optB88-vdW gives a neutral H interstitial in Ca2Pt4NiGe3 (P-4m2) (30-atom cell) an electronic DOS in a window of about ±0.4 eV centered on the Fermi energy of 0.578 states/eV per atom.
rev-vdW-DF2 predicts that Cr2LaSi2C (P4/mmm) has an electronic DOS in a window of about ±0.4 eV centered on the Fermi energy of 0.754 states/eV per atom.
HSE12 gives AgIr3La2Sb4 (P-4m2) an electronic DOS in a window of about ±0.4 eV centered on the Fermi energy of 0.332 states/eV per atom.
PBEsol predicts that Ga2Ti4GeC (P-3m1) (superlattice with 1/1 periodicity) has an electronic DOS in a window of about ±0.4 eV centered on the Fermi energy of 0.667 states/eV per atom.
PBEsol gives an arsenic atom occupying a tellurium lattice site in Zr2N2Te (P6_3/mmc) (1 of 6 replaced) an electronic DOS in a window of about ±0.4 eV centered on the Fermi energy of 0.132 states/eV per atom.
HSE03 predicts that a bismuth atom occupying a gallium lattice site in L12 GaFe3 (1 of 8 replaced) has an electronic DOS in a window of about ±0.4 eV centered on the Fermi energy of 0.466 states/eV per atom, a spin polarization P close to the Fermi level of -37.49 %, a net spin magnetic moment per cell of 65.53 Bohr magnetons and a highest spin magnetic moment among all atomic sites of 2.947 Bohr magnetons.
r²SCAN+D3(BJ) gives Cu3Au-type Pt3Ti an electronic DOS in a window of about ±0.4 eV centered on the Fermi energy of 0.665 states/eV per atom.
SOGGA gives VSnSe3Te (C2/m) (on the lattice of VPtSe3Te) an electronic DOS in a window of about ±0.4 eV centered on the Fermi energy of 0.619 states/eV per atom, a spin polarization P close to the Fermi level of 28.08 % and a highest spin magnetic moment among all atomic sites of 0.868 Bohr magnetons.
PBEsol gives AlGa2Ca (Pnma) an electronic DOS in a window of about ±0.4 eV centered on the Fermi energy of 0.304 states/eV per atom, a Hill shear modulus of 36.69 GPa, an aggregate Young's modulus Y (VRH) of 90.74 GPa, a polycrystalline Poisson's ratio ν (Hill average) of 0.237, a vL (polycrystal) of 5.063 km/s and an isotropic aggregate VS of 2.974 km/s.
r²SCAN+SOC predicts that a neutral Rh vacancy in Y2RhPt5 (Pbam) (32-atom cell) has an electronic DOS in a window of about ±0.4 eV centered on the Fermi energy of 0.712 states/eV per atom.
LAK predicts that Y3Pd2Mg (P4/mmm) has an electronic DOS in a window of about ±0.4 eV centered on the Fermi energy of 0.653 states/eV per atom.
r2SCAN gives tetragonal W5Si3 (+1.6% (110) biaxial strain, out-of-plane dimension fixed) an electronic DOS in a window of about ±0.4 eV centered on the Fermi energy of 0.565 states/eV per atom and an average in-plane stress (tensile positive) of 9.717 GPa.
r2SCAN gives Y3MgC (Pm-3m) an electronic DOS in a window of about ±0.4 eV centered on the Fermi energy of 0.911 states/eV per atom.
r2SCAN gives the neutral magnesium vacancy (14-fold site) in AlPd4Mg3 (I4/mmm) (32-atom supercell) an electronic DOS in a window of about ±0.4 eV centered on the Fermi energy of 0.357 states/eV per atom.
TM gives an iron atom occupying a platinum lattice site in PtNbSi (Pnma) (1 of 8 replaced) an electronic DOS in a window of about ±0.4 eV centered on the Fermi energy of 0.541 states/eV per atom.
AM05 gives a boron atom occupying a nitrogen lattice site (site 2 of 2) in AuTi4N3 (P6_3/mmc) (16.7% B doping) an electronic DOS in a window of about ±0.4 eV centered on the Fermi energy of 0.530 states/eV per atom.
AM05 predicts that a hafnium atom occupying a titanium lattice site in Cr4TaTi (F-43m) (1 of 4 replaced) has an electronic DOS in a window of about ±0.4 eV centered on the Fermi energy of 0.798 states/eV per atom.
v2-sregTM gives FeMnTa (Imma) an electronic DOS in a window of about ±0.4 eV centered on the Fermi energy of 1.391 states/eV per atom.
r²SCAN+D3(BJ)-ATM gives Pd6Sc3InLuY (Imm2) an electronic DOS in a window of about ±0.4 eV centered on the Fermi energy of 0.545 states/eV per atom and an energy relative to the composition-weighted average of YLu2Sc3Pd6 and YIn2Sc3Pd6 in their Immm forms of 9.702 meV per atom.
optB88-vdW+SOC gives Pt3Mn (P4/mmm) an electronic DOS in a window of about ±0.4 eV centered on the Fermi energy of 0.872 states/eV per atom, a highest spin magnetic moment among all atomic sites of 3.198 Bohr magnetons and a max. abs. orbital moment on a single atom of 0.061 Bohr magnetons. Experimentally, Pt3Mn (Pm-3m) has an ordered moment of 3.6 μB (for Mn, 77 K, neutron diffraction with magnetization).
HISS gives neutral antisite copper on the tantalum sublattice in AlGaCuTa (Pmmm) (32-atom supercell) an electronic DOS in a window of about ±0.4 eV centered on the Fermi energy of 0.194 states/eV per atom.
r²SCAN+SOC predicts that a lead atom occupying a tin lattice site (site 1 of 2) in Sn3InTe4 (P4/mmm) (1 of 12 replaced) has an electronic DOS in a window of about ±0.4 eV centered on the Fermi energy of 0.250 states/eV per atom.
HISS gives NbTiZrN3 (P312) an electronic DOS in a window of about ±0.4 eV centered on the Fermi energy of 0.393 states/eV per atom.
r²SCAN+D3(BJ) gives AlScB4 (P6/mmm) (superlattice with 2/2 periodicity) an electronic DOS in a window of about ±0.4 eV centered on the Fermi energy of 0.174 states/eV per atom.
BLYP predicts that AuPt4Mn5 (P4/mmm) (spin-paired calculation) has an electronic DOS in a window of about ±0.4 eV centered on the Fermi energy of 1.777 states/eV per atom.
optB88-vdW gives Al3Pt2 (P-3m1) an electronic DOS in a window of about ±0.4 eV centered on the Fermi energy of 0.185 states/eV per atom.
MS0 predicts that Ir3B2 (Fdd2) has an electronic DOS in a window of about ±0.4 eV centered on the Fermi energy of 0.569 states/eV per atom.
PBEsol predicts that the neutral niobium vacancy in ZnNbTi2 (P4/mmm) (32-atom supercell) has an electronic DOS in a window of about ±0.4 eV centered on the Fermi energy of 1.102 states/eV per atom.
HSE06 predicts that a phosphorus atom occupying an antimony lattice site (site 5 of 5) in Ga8As3Sb5 (P1) (1 of 10 replaced) has an electronic DOS in a window of about ±0.4 eV centered on the Fermi energy of 0.018 states/eV per atom.
LDA gives InRu2Nb (I4/mmm) an electronic DOS in a window of about ±0.4 eV centered on the Fermi energy of 0.268 states/eV per atom.
LDA predicts that AlNb2TiC2 (P6_3/mmc) (+3.38% shear deformation between [1-100] and [0001]) has an electronic DOS in a window of about ±0.4 eV centered on the Fermi energy of 0.309 states/eV per atom.
PBEsol gives CuPd2Ge (Pmmn) an electronic DOS in a window of about ±0.4 eV centered on the Fermi energy of 0.420 states/eV per atom.